Calculated properties

Formula	Symmetry	Method	V/N [Å3/atom]	experiment
V2MoTa3C6	P4mm	r2SCAN+SOC	10.4	-
CrB-type tantalum monoboride	-	DFT (r2SCAN)	11.3	volume = 11.21 Å³/atom (diffraction)